Calculated properties

[rSCAN] tetragonal TaRh2Cu in No. 123 (remark: doubtful: it includes the strain energy of another functional's geometry): formation energy from the elements = -0.5 eV/atom
[PET-OMAD-S (machine-learned potential)] Tl3InTe2 in Cm: transverse wave speed c_T in a polycrystalline solid = 1.051 km/s, Debye temperature derived from elastic moduli = 109.0 K
[r²SCAN] rhombohedral Sr3W2O9 in No. 167: average electronic contribution to the dielectric constant = 3.84
[PBE+D3] orthorhombic La4FeSb2S10 in No. 57: computed minimum direct energy gap = 0.08 eV
[PBEsol] Mg2Pd3As2 in C2/m (remark: without LO-TO splitting): highest-frequency Γ mode without LO–TO splitting = 272 1/cm
[r²SCAN] tetragonal AlAs2GaN4 in No. 82: computed energy band gap = 0.0 eV
[r2SCAN+rVV10 shifted to the HSE06 gap] C4H3NO3 in P21/c: refractive index at 589 nm for light polarized at 12° to a = 1.60, refractive index n_b at 589 nm = 1.83, principal refractive index at 589 nm (axis inclined 26° to c) = 1.92
[HSE06] orthorhombic ZnSnAsP in No. 24, uniaxially strained by +3.6% along [100]: volume per atom = 24 Å^3/atom
[r²SCAN] orthorhombic Li5Ca7Sn11 in No. 63: formation energy from the elements = -0.6 eV/atom
[r2SCAN + spin-orbit coupling] Ni2PdPt3 in P4/mmm: spin-only magnetisation = 0.48 T
[r²SCAN] La2Ru2Ga2B in C2/m: volume-normalised absorption cross-section of a small spherical particle in water over 400–700 nm = 14 μm²/μm³, volume-normalised absorption cross-section of a small spherical particle in water over 700–1350 nm = 6.3 μm²/μm³
[non-SCC DFTB+LJ (tight binding)] monoclinic C26H16O2 in No. 14: computed energy band gap = 2.5 eV
[r2SCAN + spin-orbit coupling] triclinic Bi3TaO7 in No. 2, hole-type charge carriers: thermoelectric power at 900 K and a carrier density of 1e+18 cm⁻³ = 737 μV K⁻¹, thermoelectric power at 900 K and a carrier density of 1e+19 cm⁻³ = 539 μV K⁻¹, thermoelectric power at 900 K and a carrier density of 1e+20 cm⁻³ = 342 μV K⁻¹, thermoelectric power at 900 K and a carrier density of 1e+21 cm⁻³ = 150 μV K⁻¹
[r2SCAN with HSE06 band edges] orthorhombic Nb2O2(SO4)3 in No. 33, substitutional Mo on the Nb site, position 4a, x/a = 0.06, y/b = 0.12, z/c = 0 (remark: Its formation energy is below zero at every Fermi level, so either the crystal takes up this defect in bulk, or a competing phase that would limit it isn't listed): zero-phonon line (ZPL) for electron capture at q = +1 = 2.51 eV, Franck-Condon shift d_FC for capture of an electron by a center of charge +1 = 1.07 eV, mean phonon energy ħω for electron capture at q = +1 = 103 meV, lower bound on the Huang–Rhys factor S for electron capture in charge state +1 = 10.3, classical barrier for electron capture by multiphonon emission at a center of charge +1 = 0.49 eV, emission peak energy for radiative electron capture in charge state +1 = 1.45 eV
[r²SCAN] Sc0.25Al0.75B2 in No. 191, statistically disordered mixed crystal: E_mix = 2.6 meV/atom, regular-solution coefficient of the mixing energy = 0.042 eV per shared site, D_calc = 3.33 g/cm^3, unit-cell volume increase over the Vegard value = 0.0 %
[r2SCAN + spin-orbit coupling] LiBiHgF6 in P-31c: spin splitting ΔE_VB = 0.00 meV, valence-band linear Rashba/Dresselhaus spin-splitting coefficient = 0.00 eV Å, CB spin splitting = 0.00 meV, spin-splitting coefficient α_CB = 0.00 eV Å
[r2SCAN+rVV10] YP (100)/SrCN2 (01-12) (remark: this method failed a lab check: work of separation): ideal work of separation = 1.02 J m-2
[SCAN] LiMgFeO3 in Imm2, -0.75% uniaxial strain along [001]: maximum site-projected spin moment = 4.050 μ_B
[HSE06] Na14Cd2O9 in P-3: computed energy band gap = 2.9 eV
[r2SCAN + spin-orbit coupling] AgPa2NbO8 in I-4: spin splitting ΔE_VB = 25 meV, valence-band linear Rashba/Dresselhaus spin-splitting coefficient = 0.17 eV Å, CB spin splitting = 36 meV
[vdW-DF3-opt2] smithsonite (ZnCO3) in No. 167: volume per atom = 9 Å^3/atom; vs observed: volume 9.39 Å³/atom (diffraction)
[r²SCAN] Y2Mn5B4 in Fmmm: interband imaginary permittivity ε″ at 3 eV = 14, interband imaginary permittivity ε″ at 5 eV = 8.3
[r²SCAN] monoclinic Co2SiP in No. 14: Co 3d PDOS per atom integrated over occupied states = 8.0, occupied Co 3d band center relative to the Fermi level = -2.37 eV, Si 3p PDOS per atom integrated over occupied states = 2.8, occupied Si 3p band center relative to the Fermi level = -4.46 eV, P 3p PDOS per atom integrated over occupied states = 3.5, occupied P 3p band center relative to the Fermi level = -5.38 eV
[r2SCAN + spin-orbit coupling] CuIn2AsTe2 in I-4m2, holes (remark: The undoped crystal's own electrons and holes change the coefficient by 10 μV/K or more up to 10¹⁹ per cm³ at 300 K, up to 10¹⁹ at 600 K and up to 10²⁰ at 900 K, and the second set's often at heavier doping and lower temperature too. Those values, of which some even have their sign reversed, hang on the gap, and on giving electrons and holes the same relaxation time. r2SCAN usually makes a gap too narrow. HSE06 gives these bands a gap of 0.44 eV): thermoelectric power at 300 K and a carrier density of 1e+19 cm⁻³ = 212 μV K⁻¹, thermoelectric power at 300 K and a carrier density of 1e+20 cm⁻³ = 99 μV K⁻¹, thermoelectric power at 300 K and a carrier density of 1e+21 cm⁻³ = 37 μV K⁻¹
[BEEF-vdW] trigonal GaB2N2P in No. 156: electronic DOS in a window of about ±0.4 eV centered on the Fermi energy = 0.101 states/eV per atom
[r2SCAN+U] K5UBr8 in I-4: E_VBM − E_VBM(opposite spin) = 1.68 eV, energy separation between the spin-up and spin-down conduction band minima = 0.77 eV
[r²SCAN] orthorhombic V6WGe in No. 38: density of states at the Fermi level = 0.97 per eV per atom
[AM05] hexagonal TiPtAl in No. 194: electronic DOS in a window of about ±0.2 eV centered on the Fermi energy = 0.688 states/eV per atom
[PET-OMAD-S (machine-learned potential)] rhombohedral C5Ge2Si3 in No. 160: formation energy from the elements = 0.5 eV/atom
[r²SCAN] orthorhombic Co5Pt in No. 65: optical dielectric constant (real part, 633 nm) = -10, imaginary dielectric function ε_2(633 nm) = 22
[r2SCAN shifted to the HSE06 gap] orthorhombic Ce4AuN4Br3 in No. 38: computed onset–gap separation (E_onset − E_gap) = 0.00 eV, photon energy at which the direct absorption coefficient reaches 10 μm⁻¹ = 2.20 eV, direct absorption coefficient at 589 nm = 0.00 per μm, ideal solar cell efficiency η (thickness L = 0.5 μm, direct absorption) = 20.4 %
[r²SCAN] LaMg2TaN4 in Pmn21, at 300 K: median group velocity of heat-carrying phonons along the direction of lowest thermal conductivity = 1.9 km/s, median phonon lifetime (heat-carrying modes, minimum-κ direction) = 34 ps